Computed values

RhP3O9 (Cc) by DFT (r2SCAN) → volume 12.2 Å³/atom
HgZr(AsO4)2 (C2/m, #12) by DFT (r2SCAN) → electron mass (at 9° from [101]) 0.49 m_e, electron mass (along b) 0.75 m_e, electron mass (at 18° from [10−1]) 0.92 m_e
Mg5Zn12Ga2 (C2/m, #12) by DFT (r2SCAN) → field gradient Vzz (Ga) -1.97 ×10²¹ V/m², field gradient's asymmetry (Ga) 0.61, quadrupole coupling size (Ga) 8.15 MHz, highest NQR line (Ga) 4.32 MHz
I4/mcm Ni2B(211) on Fm-3m Cu(100) by r2SCAN+rVV10 → work of separation 3.59 J/m², shortest distance across 2.04 Å, contact potential 0.651 eV
ZrNi2Sb (P63/mmc, #194), Pd_Ni defect, 1 in 16 by DFT (r2SCAN) → lattice constant a 4.212 Å, lattice constant c 8.332 Å, mean distance from the doped site to its 11 nearest neighbours 2.793 Å, change in volume per atom 1.257 %
Sr11Ge4N6 (P4/nbm, #125) by hybrid DFT (HSE06) → calculated least direct gap 0.43 eV, calculated band gap with spin-orbit coupling 0.39 eV
Ni5SiSb (P4/mmm, #123) by DFT (r2SCAN) → permittivity at 633 nm (ε1) -7.2, permittivity at 633 nm (ε2) 17
MgHfCo2 (P4/mmm, #123) by DFT (r2SCAN) → absorption of a small sphere in water (400 to 700 nm) 14 μm²/μm³, absorption of a small sphere in water (700 to 1350 nm) 3.8 μm²/μm³
Cu3Al(100) [Pmmn]/MoSi2(110) [I4/mmm] interface by r2SCAN+rVV10 → work of separation 3.45 J/m², shortest distance across 2.51 Å, contact potential 0.74 eV
C17H17ClO4 (P-1, #2) by r2SCAN+rVV10 → electrons per atom (filled shells, Cl 3p) 5.1, band centre from the valence band top (filled shells, Cl 3p) -3.63 eV
hexagonal magnesium diboride by PET-OMat-S (machine-learned potential) → volume 9.6 Å³/atom [measured: volume = 9.68 Å³/atom (diffraction)]
Ti3S4(0001) surface (P-3m1, #164) by r2SCAN+rVV10 → surface energy 0.23 J/m2